{"formula": "Na₂V₃O₇", "sg": "C2/m", "xc": "r2SCAN", "cell volume per atom [Å^3/atom]": 10, "expt.": "Na2V3O7 (P31c): volume 13.60 Å³/atom (diffraction)"}
{"formula": "Ca₁₂CoMn₃Zr₁₆O₄₈", "sg": "P1", "xc": "HSE06", "calculated bandgap energy [eV]": 4.2}
{"formula": "Ca2BiPtO6", "sg": "P21/c", "xc": "r2SCAN", "cell volume per atom [Å^3/atom]": 13}
{"formula": "cubic LaCd(110) on fcc Cu(111), fit 2", "xc": "r2SCAN+rVV10", "W_sep [J/m2]": 2.52, "shortest interfacial contact distance [Å]": 2.58, "work function of LaCd minus that of Cu [eV]": -1.70}
{"formula": "Ca₂N/MoSSe monolayer (Se side down) contact", "xc": "r2SCAN+rVV10 with HSE06 band edges", "remark": "this method failed a lab check: a barrier's change between two contacts, against spectra", "Schottky barrier height for electrons [eV]": 0.415, "Schottky barrier height for holes [eV]": 1.53}
{"formula": "BaLaAuTeSe₂", "sg": "Cmcm", "xc": "r2SCAN + spin-orbit coupling", "intrinsic Seebeck coefficient at 900 K with DOS scattering [μV/K]": 84}
{"formula": "Rb₂BaPuF₈", "sg": "I-4m2", "xc": "r2SCAN shifted to the HSE06 gap", "absorption threshold for vertical transitions at α = 1 μm⁻¹ [eV]": 5.92, "calculated offset of the absorption onset above the band gap [eV]": 1.99, "absorption threshold for vertical transitions at α = 10 μm⁻¹ [eV]": 6.02, "direct absorption coefficient at 589 nm [per μm]": 0.00, "limiting efficiency of a 0.5-micrometre-thick solar cell based on the direct absorption spectrum [%]": 0.0}
{"formula": "Cd₂Zn₃Se₃Te₂", "sg": "R3m", "xc": "PBEsol", "ΔEf [eV/atom]": -0.5}
{"formula": "bct In(001) on cubic RbBr(100), fit 2", "xc": "r2SCAN+rVV10", "remark": "this method failed a lab check: work of separation", "W_sep [J/m2]": 0.256}
{"formula": "CoPt", "sg": "P-3m1", "case": "using the CoNi cell parameters", "xc": "LDA", "net magnetization [Bohr magnetons per atom]": 0.9, "expt.": "unstrained CoPt (CuAu type, P4/mmm): saturation moment per atom 1 μB (0 K, ordered state)"}
{"formula": "NaAgC₂", "sg": "P4/mmm", "xc": "TPSS", "calculated bandgap energy [eV]": 1.3}
{"formula": "cubic LaCd(100) on tetragonal Cu₂HgSiTe₄(001)", "xc": "r2SCAN+rVV10", "remark": "this method failed a lab check: work of separation", "W_sep [J/m2]": 2.56}